Simulation summary

At the PET-OMAD-S (machine-learned potential) level, CuAl3 (R-3m) shows a c44 of 26.89 GPa, a Poisson's ratio (Voigt–Reuss–Hill average) of 0.363, a longitudinal sound speed in the polycrystalline material of 5.392 km s⁻¹, a polycrystalline transverse sound velocity of 2.498 km s⁻¹ and an elastic-constant Debye temperature TD of 342.0 K. According to DFT (PBEsol), iridium has a c44 of 285.8 GPa, a Drude plasma energy ħω_p averaged over directions of 10.73 eV, a ⟨ρλ⟩ (orientational average) of 3.674 10⁻¹⁶ Ω m², a Poisson's ratio (Voigt–Reuss–Hill average) of 0.238, a longitudinal sound speed in the polycrystalline material of 5.609 km s⁻¹ and a polycrystalline transverse sound velocity of 3.290 km s⁻¹. In the lab, Ir (Fm-3m) shows a C44 of 270 GPa (0 K), a Poisson's ratio of 0.26, a longitudinal speed of sound of 5.38 km/s (298 K) and a transverse speed of sound of 3050 m/s (fcc). In the lab, Ir (Fm-3m) shows a product of resistivity and mean free path of 3.8 10⁻¹⁶ Ω m² (film, 295 K, by Fuchs' model, Fuchs-Sondheimer fit of resistivity against thickness). At the EAM (force field) level, α-titanium shows a c44 of 36.61 GPa, a Poisson's ratio (Voigt–Reuss–Hill average) of 0.340, a longitudinal sound speed in the polycrystalline material of 5.923 km s⁻¹, a polycrystalline transverse sound velocity of 2.916 km s⁻¹ and an elastic-constant Debye temperature TD of 372.8 K. As measured, it has a C44 of 46.27 GPa (hcp, single crystal, 298 K), a Poisson's ratio of 0.345 (polycrystal), a longitudinal speed of sound of 6100 m/s (298 K), a transverse speed of sound of 3.12 km/s (at room temperature) and a Debye temperature of 426 K (hcp, 0 K, calorimetric). According to MACE-MPA-0 (machine-learned potential), SnBiAu2 (P-6m2) has a c44 of 16.18 GPa, a Poisson's ratio (Voigt–Reuss–Hill average) of 0.414, a longitudinal sound speed in the polycrystalline material of 2.655 km s⁻¹, a polycrystalline transverse sound velocity of 1.014 km s⁻¹ and an elastic-constant Debye temperature TD of 116.9 K. According to MACE-MPA-0 (machine-learned potential), Cd4Sr (I4/mmm) has a c44 of 14.64 GPa and a Poisson's ratio (Voigt–Reuss–Hill average) of 0.372. According to PET-OMAD-S (machine-learned potential), VNbN2 (P-6m2) has a c44 of 199.9 GPa, a Poisson's ratio (Voigt–Reuss–Hill average) of 0.220, a longitudinal sound speed in the polycrystalline material of 8.862 km s⁻¹, a polycrystalline transverse sound velocity of 5.312 km s⁻¹ and an elastic-constant Debye temperature TD of 823.9 K. At the PET-OMAD-S (machine-learned potential) level, AlWTiC (P-6m2) shows a c44 of 128.2 GPa, a Poisson's ratio (Voigt–Reuss–Hill average) of 0.230, a longitudinal sound speed in the polycrystalline material of 6.100 km s⁻¹, a polycrystalline transverse sound velocity of 3.610 km s⁻¹ and an elastic-constant Debye temperature TD of 504.2 K. At the DFT (r2SCAN) level, fcc scandium dihydride shows a c44 of 87.14 GPa, a Drude plasma energy ħω_p averaged over directions of 4.850 eV, a ⟨ρλ⟩ (orientational average) of 12.64 10⁻¹⁶ Ω m², a Poisson's ratio (Voigt–Reuss–Hill average) of 0.203, a longitudinal sound speed in the polycrystalline material of 8.348 km s⁻¹ and a polycrystalline transverse sound velocity of 5.098 km s⁻¹.